| formula | volume of the conventional unit cell [Å³], measured |
|---|---|
| Fe3Al (cubic, Fm-3m, 16 atoms per cell) | 196.3 |
| Ni3Sb (Fe3Al type (D0_3), Fm-3m, Z = 4) | 211.7 |
| USbTe (ZrSiS type, P4/nmm, Z = 2) | 169.2 |
| Mn17Si2C4 (P21/m, Z = 2, 293 K, diffraction) | 495.1 |
| CuH4C2S2N2Cl (Pbca, 96 atoms per cell, diffraction) | 1231 |
| PrRhAl4Si2 (P4/mmm, 8 atoms per cell, powder X-ray diffraction) | 143 |
| LaTaO4 (P21/c, Z = 4, diffraction) | 326 |
| NbAlRu2 (Fm-3m, Z = 4, diffraction) | 230.9 |
| C4H12CdI2N4O4 (Fdd2, Z = 8, crystal structure refinement) | 2810 |
| K4CaU3O12 (Im-3m, 40 atoms per cell, diffraction) | 630.5 |
| MgSiO3 (R-3, hexagonal axes, 30 atoms per cell, single crystal, single-crystal X-ray diffraction) | 262.6 |
| MnH6C6SO6 (Pnma, Z = 4, 293 K, diffraction) | 897.2 |
| Co3Si (P63/mmc, 8 atoms per cell, powder) | 87.41 |
| GaPO4 (trigonal, P3121, 18 atoms per cell) | 227 |
| Ce(AsRu)2 (I4/mmm, 10 atoms per cell, 300 K, powder XRD) | 180.6 |
| Ca2CrClO4 (Pbcm, Z = 4, diffraction) | 490 |
| PrFe4Cu3O12 (Im-3, 40 atoms per cell, 100 K, diffraction) | 404.4 |
| C8H12Cl4FeN6 (P-1, Z = 1, 150 K, diffraction) | 333 |
| ThB6 (cubic, Pm-3m, 7 atoms per cell) | 69.53 |
| NbCd3 (Pm-3m, Z = 1, diffraction) | 74.88 |
| C10H16CdN2O4S4 (P-1, Z = 1, 294 K, diffraction) | 425.5 |
| TlV3Cu5O13 (P-1, Z = 2, diffraction) | 538.7 |
| BaCINO (Pnma, 20 atoms per cell, 298 K, diffraction) | 470.5 |
| Ru (hcp, P63/mmc, 2 atoms per cell, 293 K) | 27.15 |
| YbCuAs2 (ZrCuSi2 type, P4/nmm, Z = 2, 20 K, neutron powder diffraction) | 143.6 |
| CuPd (CsCl type, Pm-3m, 2 atoms per cell) | 25.83 |
| Na2FeNiF7 (Imm2, 44 atoms per cell, diffraction) | 557.6 |
| Cr2Hg2H2O9 (C2/c, 60 atoms per cell, diffraction) | 781 |
| C7H8CuN4S2 (P-1, 44 atoms per cell, 100 K, diffraction) | 486.4 |
| Pr4Mn2As5 (P-3m1, 11 atoms per cell, single crystal, 295 K, single-crystal X-ray diffraction) | 272.9 |
| ZrCoSb (half-Heusler, F-43m, 12 atoms per cell) | 223.4 |
| BaFe2P2 (I4/mmm, Z = 2, diffraction) | 183.5 |